DFT results

ScGaI [P-3m1] was studied in DFT-HSE06, where its calculated band gap with spin-orbit coupling equals 0.00 eV.
Within r2SCAN+rVV10, SiS2 [P21/c] is found to have a mean Bader charge (Si) of 2.69 e and a mean Bader charge (S) of -1.34 e.
Within DFT-r2SCAN, Sc4RhInGa2 [R-3m] is found to have a wavelength (dip in reflectance) of 560 nm and a reflectance (dip in reflectance) of 45 %.
Within r2SCAN with HSE06 band edges, S vacancy in Th2S5 [Pbcn] (site 8d at 0.1 0.4 0.15, in the growth that favours it most) (remark: further charges may be stable) is found to have a formation energy with Fermi level at valence band top (charge +2) of 0.00 eV, a formation energy with Fermi level at valence band top (charge +1) of 0.56 eV and a formation energy with Fermi level at valence band top (charge 0) of 0.60 eV.
Sr3PdZn2 [Pnma] was studied in DFT-r2SCAN, where its energy above hull equals 6 meV/atom, its cohesive energy equals 2.44 eV/atom and its density equals 4.48 g/cm³.
CrV2MoO6 [R3] was studied in r2SCAN+U shifted to the HSE06 gap, where its refractive index at long wavelengths equals 2.41, its electronic permittivity equals 5.83, its refractive index at 589 nm equals 2.64, its birefringence at long wavelengths equals 0.056, its birefringence at 589 nm equals 0.066 and its onset of direct absorption at 1 per μm equals 2.39 eV.
KO2 [Immm] was studied in HSE06+D3, where its energy of formation equals -0.92 eV per atom. Experimentally, KO2 (I4/mmm) has a formation enthalpy of -284.9 kJ/mol (298.15 K, National Bureau of Standards evaluation of measured thermochemical data).
Within DFT-r2SCAN, Rb3CaF6 [P-1] is found to have an energy above hull of 70 meV/atom, a cohesive energy of 3.94 eV/atom and a density of 3.40 g/cm³.
Sr3P4O13 [P-1] was studied in DFT-r2SCAN, where its mean electron mass equals 0.50 electron masses.
NbPt [Pnma] was studied in HISS, where its volume equals 16.3 Å³ per atom.
Er2ScIn3Te6 [C2/m] was studied in r2SCAN+rVV10, where its states at Fermi level with spin-orbit coupling equals 0.06 per eV per atom.
NaN3 [R-3m] was studied in DFT-r2SCAN, where its strongest infrared line equals 2195 cm-1, its strongest infrared line's intensity equals 1229 km/mol, its total infrared intensity equals 1568 km/mol and its highest polar longitudinal frequency equals 2274 cm-1.